Experiments find that NiO (R-3m, powder, for Ni, 2 K) has an ordered moment of 1.94 μB.
Experiments find that F5MnRb2 (P4/mmm, give or take 0.1, by neutron diffraction, on a powder, for Mn) has an ordered moment of 3.3 μB.